Simulation summary

Calculations on Cs₂KAlAs₂ (space group Ibam, #72) with r2SCAN+rVV10 yield a net magnetic moment μ of 0.00 μB/atom.
With r2SCAN+rVV10, we obtain for KNa₄Cl₅ (space group P6₃/mmc, #194) a net magnetic moment μ of 0.00 μB/atom.
With r2SCAN+rVV10, we obtain for Tl₈V₂O₉ (space group P3̄, #147) a formation enthalpy of -1.40 eV/atom.
With r2SCAN, we obtain for AlB2-type zirconium diboride (pressurized to 2.5 GPa) a calculated VBM–CBM gap of 0.00 eV.
Calculations on Ag₂SnAs₂O₆ (space group P3̄m1, #164) with r2SCAN yield a density of 6.30 g/cm3 and a cohesive energy of the solid of 3.99 eV/atom.
With the Bethe-Salpeter equation (on r2SCAN's bands), we obtain for BeP2O6 (space group P43212) (gap: G0W0) a lowest singlet exciton binding energy from the Bethe–Salpeter equation of 1.187 eV, an energy spacing from the lowest singlet exciton (S_1) to the first nondark one of 0.000 meV and a singlet–triplet exchange splitting of the lowest exciton of 201.2 meV.
With PET-OMAD-S (machine-learned potential), we obtain for metallic lithium (space group Im3̄m, #229) (pressurized to 3 GPa) a compression modulus of 22 GPa. In experiments on Li (bcc, Im-3m) at ambient pressure, the bulk modulus is 12.1 GPa (single crystal, from stiffness constants).
Calculations on ScPtZn (space group Cmcm, #63) with PBE yield a volume of 17.5 Å^3/atom.
With r2SCAN, we obtain for WFe4CoAl4 (space group P4/m) a formation enthalpy of -0.20 eV/atom.
With r2SCAN, we obtain for Hg₂MoTe₂O₈ (space group C2/c, #15) a formation enthalpy of -1.17 eV/atom.
Calculations on stannite Cu₂HgSnSe₄ (space group I4̄2m, #121) with r2SCAN yield a compression modulus of 60 GPa.
With HSE06, we obtain for Hg₂P₂Se₆ (space group R3̄, #148) a calculated minimum direct energy gap of 1.79 eV.
With PBE, we obtain for NaLaGe₂ (space group Cmcm, #63) a formation enthalpy of -0.42 eV/atom.
With r2SCAN+D4 with independent particles and HSE06's gap, we obtain for Cu₂Ga₃Se₄Br₃ (space group Pm, #6) (gap: HSE06, wavelength: 589, thickness: 500) an electronic contribution to the relative permittivity at the independent-particle level of 5.12.
With PBEsol, we obtain for alpha-gallia (space group R3̄c, #167) (pressurized to 6 GPa) a single-crystal elastic constant C33 of 365.7 GPa, a single-crystal elastic constant C44 of 89.68 GPa, a Poisson's ratio ν_H in the Hill approximation of 0.317, a polycrystalline longitudinal sound velocity of 7.619 km s⁻¹, a v_t (polycrystal) of 3.942 km s⁻¹ and an elastic-constant Debye temperature T_D of 620.6 K. In the lab, Ga2O3 (C2/m) at ambient pressure shows a Debye temperature of 738 K. In the lab, Ga2O3 (β, C2/m) at ambient pressure shows a Poisson's ratio of 0.295 (single crystal).
Calculations on chalcopyrite copper iron sulfide with r2SCAN+rVV10 yield a conduction-band density of states effective mass of 1.81 m0, a lightest principal electron mass of 1.27 m0, an effective electron mass m_n* in the direction of largest mass of 1.78 m0, a CB to CB+1 separation ΔE at the CBM k-point of 0.28 eV, a hole density-of-states effective mass of 1.85 m0 and a smallest principal effective mass of holes of 0.79 m0.
Calculations on MgCdTe₂ (space group P3m1, #156) with HSE06@PBE yield a calculated minimum direct band gap of 2.111 eV.
Calculations on L12 TiPd3 (space group Pm-3m) (-1.6% uniaxial strain along [001]) with LDA yield a volume of 14.1 Å^3/atom. Experiment gives unstrained TiPd3 (Pm-3m) a volume of 13.94 Å³/atom (diffraction).
With r2SCAN, we obtain for cesium tetrathioantimonate (space group I4̄3m, #217) a net magnetic moment μ of 0.00 μB/atom.
Calculations on anti-Th3P4-type La₄Sb₃ with r2SCAN yield a modulus of rigidity of 28 GPa and a Young's modulus of 71 GPa.
With PBEsol, we obtain for LaGe₅ (space group Immm, #71) a logarithmic average phonon frequency ω_log of 12.3 meV, a λ_L (clean limit) of 42 nm, a clean-limit coherence length of 103 nm, a superconducting gap variation over the Fermi surface of 30 % and a λ⟨ω²⟩ of 174 meV².
With vdW-DF-cx, we obtain for beta-tin Si (space group I41/amd) a density of electronic states g(E) within roughly 0.2 eV on either side of the Fermi level of 0.359 states/eV per atom, a mean magnitude of the group velocity on the Fermi surface of 12.59 10⁵ m/s and an E − E(diamond structure) of 219.0 meV/atom.
With r2SCAN, we obtain for NiTcF6 (space group P42nm) a calculated minimum direct energy gap of 2.64 eV.
With r2SCAN, we obtain for KAg₃Br₄ (space group Pm3̄m, #221) a m_h* (harmonic average over directions) of 0.657 m0.